Simulation summary

- Al$_2$SbP (R$\bar{3}$m): r²SCAN D(E) averaged from about 0.2 eV below to about 0.2 eV above E$_F$ 0.332 states/eV per atom, Fermi velocity averaged over the Fermi surface 9.022 10⁵ m/s, direction-averaged ω$_p$ 6.386 eV, in-plane Drude plasma frequency 6.685 eV, intraband plasma frequency ω$_p$ (E ∥ c) 5.742 eV, mean ρ$_0$ × λ over crystal directions 12.35 10⁻¹⁶ Ω m²
- D022 niobium trialuminide (I4/mmm): vdW-DF-cx D(E) averaged from about 0.4 eV below to about 0.4 eV above E$_F$ 0.157 states/eV per atom
- CaAc$_2$O$_3$Te (C2/m): r²SCAN ρ$_{calc}$ 7.17 g cm⁻³, ΔE vs. competing phases 83 meV/atom, cohesive energy 6.03 eV/atom
- tetragonal beryllium sulfate: HSE06 V/N 12.0 Å^3/atom; vs measured: volume 11.59 Å³/atom (diffraction)
- CaPt$_3$GeB (P6/mmm), no spin: r²SCAN V/N 16.2 Å^3/atom
- LiV$_3$Zn$_2$B$_4$ (Pmmm): r²SCAN magnetic moment per atom 0.00 μB/atom
- Cs$_2$W$_3$O$_9$(TeO$_3$) (P6$_3$): r²SCAN V/N 16.3 Å^3/atom; vs measured: volume 16.03 Å³/atom (296 K, diffraction)
- nitratine (sodium nitrate) (R$\bar{3}$c), at 7.5 GPa: GGA-PBEsol V/N 10.4 Å^3/atom; vs measured: NaNO3 (R-3c) at ambient pressure: volume 12.48 Å³/atom (293 K, diffraction)
- CdAs$_2$ (cadmium diarsenide) (I4$_1$22): GGA-PBE V/N 26.6 Å^3/atom
- InGaN$_2$ (P$\bar{4}$m2), -2% biaxial strain in the (110) plane: HSE06@PBE computed E$_g$^dir 1.350 eV; vs measured: In0.5Ga0.5N (alloy, wurtzite, P63mc): band gap 1.75 eV (film, 295 K, optical absorption)
- NiFe2F6 (P1): r2SCAN+U maximum local magnetic moment 3.42 μ_B, μ_0M_s 0.61 T, E(lowest non-FM order) − E(FM) -20 meV per magnetic atom
- SrLaScO4 (Cmc21): r²SCAN computed bandgap 4.23 eV